r²SCAN predicts that Nd3Os [Pnma] has a mean Bader atomic volume of neodymium of 27.5 Å^3 and a mean Bader atomic volume of osmium of 35.8 Å^3.

r²SCAN predicts that Rh2O3(II)-type Ga₂O₃ (+1% equibiaxial strain in (010), other strain components zero) (remark: without LO-TO splitting) has an ω_max(Γ) of 714 1/cm. In the lab, unstrained Ga2O3 (beta (monoclinic), C2/m) shows a highest zone-centre phonon of 766.2 cm⁻¹ (single crystal, Raman spectroscopy).

r²SCAN predicts that the palladium scandium oxide Pd₂Sc₂O₇ [Fd-3m] has a mean Bader atomic volume of palladium of 11.2 Å^3, a mean Bader atomic volume of scandium of 8.5 Å^3 and a mean Bader atomic volume of oxygen of 11.2 Å^3.

r²SCAN+D3(BJ) gives CdAsI [P2₁/m] (at the lattice parameters of CdSbI) a bulk modulus K of 4 GPa.

r²SCAN predicts that the (110) surface of ZnGeP2 [Pna21] has a surface energy γ of 0.80 J/m^2.

r²SCAN gives the lithium thallium iridium oxide Li₆TlIrO₆ [R-3m] a zz component of the O electric-field-gradient tensor in its principal axis system of 8.94 ×10²¹ V/m², an O-site field-gradient asymmetry parameter of 0.52, an abs(C_Q) for O of 5.53 MHz and a max. NQR freq. (O) of 1.58 MHz.

r²SCAN gives the strontium magnesium palladium germanide Sr₂MgPd₄Ge₃ [P-4m2] an average volume per atom of 20.1 Å³/atom.

r²SCAN predicts that the yttrium copper sulfide YCu₃S₃ [R-3] (300 K) has a phonon thermal conductivity (κ_ph) of 1.2 W/(m·K), an isotopically pure lattice thermal conductivity of 1.3 W/(m·K), a lattice thermal conductivity of a polycrystal with 100 nm grains of 1.0 W/(m·K), a lattice thermal diffusivity of 0.57 mm²/s, a C_V/V of 2.20 MJ/(m³ K) and an anharmonic phonon linewidth as a percentage of phonon frequency (weighted by heat capacity) of 5.4.

r²SCAN gives WC-type TaC [P-6m2] (shear strain of +3.38% between the [11-20] and [1-100] directions) a wavenumber of the lowest-lying optical phonon at the Brillouin zone centre (negative if imaginary) of 485.6 1/cm.

r²SCAN+rVV10 with HSE06 band edges gives a Hf self-interstitial in 1T-HfS₂ [P-3m1] (optimal growth conditions for forming the defect) (remark: further charges may be stable) an E_form at the VBM (q = +4) of -4.87 eV and an E_form at the VBM (q = +3) of -3.63 eV.

r²SCAN shifted to the HSE06 gap+SOC predicts that the sodium bismuth chloride NaBi₂Cl₇ [P-1] has a static refractive index n(0) of 2.09, an optical dielectric constant of 4.36, an index of refraction at 589 nm of 2.20, a Δn(λ → ∞) of 0.031, a Δn(589 nm) of 0.039 and an Abbe number (ν_d) of 13.

r²SCAN gives MnPd₈Pt₂ intermetallic [C2/m] (remark: metallic, and in good metals electrons carry most of the heat) a bulk modulus divided by modulus of rigidity of 3.03, a v_l of 4.58 km/s, a speed of sound (transverse waves) of 2.19 km/s, an average elastic wave velocity v_m of 2.46 km/s, a θ_Debye of 298 K and a minimum lattice thermal conductivity of 0.82 W/(m·K).

r²SCAN predicts that La3Co4Ga4 [I-43m] has a G of 42.0 GPa, a Young modulus of 107 GPa, a Poisson's ratio ν of 0.27, a mass per unit volume of 7.35 g/cm^3, a bulk modulus of 78.7 GPa and an elastic anisotropy index Aᵁ of 0.00.

r²SCAN gives La₁₂Ni₅Bi intermetallic [Immm] a N(E_F) including spin-orbit coupling of 0.91 per eV per atom.

r²SCAN+rVV10 predicts that KZnScCl6 [P-31c] has a zz component of the Cl electric-field-gradient tensor in its principal axis system of -6.37 ×10²¹ V/m², a Cl-site field-gradient asymmetry parameter of 0.52, an abs(C_Q) for Cl of 12.6 MHz and a max. NQR freq. (Cl) of 6.57 MHz.

r²SCAN predicts that the strontium oxide SrO₂ [Pa-3] has a formation energy per atom of -2.04 eV per atom. Measurements on SrO2 (I4/mmm) find a formation enthalpy of -156.4 kcal/mol (single crystal, 298 K).

r²SCAN gives the sodium calcium fluoride NaCa₄F₁₀ [C2/m] a zz component of the Na electric-field-gradient tensor in its principal axis system of -1.23 ×10²¹ V/m², a Na-site field-gradient asymmetry parameter of 0.96, an abs(C_Q) for Na of 3.08 MHz and a max. NQR freq. (Na) of 1.76 MHz.

r²SCAN predicts that IrAs₃O₉ [P-1] has a distance to the convex hull of 77 meV atom⁻¹, a cohesive energy of the solid of 4.26 eV per atom, a mass per unit volume of 4.58 g/cm^3 and an energy of formation including the spin-orbit interaction of -1.085 eV per atom.

r²SCAN predicts that Mg2NiRhSb2 [Ibam] has a Sb 5p orbital occupancy per atom of 4.1 and a centre of gravity of the occupied Sb 5p states with respect to the Fermi energy of -3.64 eV.

RPBE gives the (112) facet of Sc₂Ni₂In intermetallic [Immm] a ΔE_ads of undissociated N₂ at the RPBE level of -0.29 eV.

r²SCAN+U gives the (11-20) facet of strontium manganese oxide SrMnO₂ [P3m1] a surface energy γ of 0.66 J/m^2.

r²SCAN predicts that Eu3Sb5O12 [I-43m] has a single-crystal elastic constant C11 of 130 GPa, a single-crystal elastic constant C12 of 32.1 GPa and a single-crystal elastic constant C44 of 39.0 GPa.

r²SCAN+SOC predicts that mobile holes (h⁺) in tungsten oxide WO₃ [Cmcm] has a S at carrier concentration 1e+18 cm⁻³ and T = 900 K of 827 μV/K, a S at carrier concentration 1e+19 cm⁻³ and T = 900 K of 629 μV/K, a S at carrier concentration 1e+20 cm⁻³ and T = 900 K of 431 μV/K and a S at carrier concentration 1e+21 cm⁻³ and T = 900 K of 234 μV/K.

r²SCAN predicts that RhGe₄P₄ [P1] has a zz component of the Rh electric-field-gradient tensor in its principal axis system of 2.23 ×10²¹ V/m² and a Rh-site field-gradient asymmetry parameter of 0.86.

r²SCAN gives the X2-Er₂SiO₅(10-1) surface (top layer O, then O and Er, from the bulk band edges) (remark: 4f levels left out) a surface ionization potential (IP) of 7.52 eV.

r²SCAN predicts that Hf₃C₂S [P6₃/mmc] has a zz component of the C electric-field-gradient tensor in its principal axis system of 0.65 ×10²¹ V/m², a C-site field-gradient asymmetry parameter of 0.00, a zz component of the S electric-field-gradient tensor in its principal axis system of 3.30 ×10²¹ V/m², a S-site field-gradient asymmetry parameter of 0.00, an abs(C_Q) for S of 5.54 MHz and a max. NQR freq. (S) of 2.77 MHz.

HSE06 gives ZnGaPS [R3m] a computed E_g^dir of 2.90 eV.

r²SCAN with HSE06's shift predicts that Al-doped Ga₂O₃ glass (23 cation % Al) (remark: a learned potential made the glass) has an index of refraction at 633 nm of 1.845.

r²SCAN predicts that MgNi₄Au intermetallic [F-43m] has a mean Bader effective charge Q_B of Mg of 1.64 e, a mean Bader effective charge Q_B of Ni of -0.23 e and a mean Bader effective charge Q_B of Au of -0.74 e.

r²SCAN predicts that the hafnium manganese nitride Hf₄MnN₂ [Cmcm] has a Mn spin moment magnitude (with SOC) of 2.41 μ_B.

r²SCAN predicts that the lanthanum nickel rhodium arsenide La₂NiRh₄As₃ [P-4m2] has a magnetisation μ_0M of 0.050 T and a spin polarisation P(E_F) of -32 %.

r²SCAN gives ScZn5 [P6/mmm] a computed energy band gap of 0.00 eV.